Computed values

calcium pyrovanadate (Ca₂V₂O₇) (space group C2/m) | DFT (r2SCAN) | formation energy per atom -3.0 eV atom⁻¹ [experiment: Ca2V2O7 (P-1): formation enthalpy -3083 kJ/mol (298 K, Kubaschewski's thermochemical tables)]
CsTa₃O₆(SeO₃)₂ (space group P-3m1) | DFT (r2SCAN) | formation energy per atom -2.3 eV atom⁻¹
ZnGa₂GeN₄ (space group I-42m) | DFT (r2SCAN) | formation energy per atom -0.5 eV atom⁻¹
Ca₆La₆AuGa₁₇O₆S₃₆ (space group P1) | hybrid DFT (HSE06) | formation energy per atom -1.6 eV atom⁻¹
ordered Ta₀.₅Nb₀.₅N (space group Pmc2₁) | hybrid DFT (HSE06) (remark: doubtful: it includes the strain energy of another functional's geometry) | formation energy per atom -0.8 eV atom⁻¹
Ti3TaTl2C2 (space group P3m1) | DFT (LDA) (remark: doubtful: it includes the strain energy of another functional's geometry) | formation energy per atom -0.6 eV atom⁻¹
Nb₃Rh₄Zn (space group Pmma) | DFT (r2SCAN) | formation energy per atom -0.5 eV atom⁻¹
Sc₄AgCu₂Zn (space group R-3m) | DFT (r2SCAN) | formation energy per atom -0.3 eV atom⁻¹
BaThTe4 (space group C2/m) | r2SCAN+rVV10 | formation energy per atom -1.5 eV atom⁻¹
KPbVO₄ (space group Pnma) | DFT (r2SCAN) | formation energy per atom -2.2 eV atom⁻¹
BaAu₄Si₂ (space group Cmmm) | DFT (r2SCAN) | formation energy per atom -0.4 eV atom⁻¹
La₂Ni₄CuSi₃ (space group P-4m2) | LAK (remark: doubtful: it includes the strain energy of another functional's geometry) | formation energy per atom -0.5 eV atom⁻¹
MnSO₃·3H₂O (space group P2₁/c) | r2SCAN+U+rVV10 | formation energy per atom -1.3 eV atom⁻¹
CsCuC₂ (space group P4₂/mmc) | SevenNet-l3i5+D3(BJ) (machine-learned potential) | formation energy per atom 0.3 eV atom⁻¹
Pd₂AuTe₆ (space group P-31m) | DFT (PBEsol) | formation energy per atom -0.3 eV atom⁻¹
Y3SiS2 (space group Immm) | DFT (r2SCAN) | formation energy per atom -1.9 eV atom⁻¹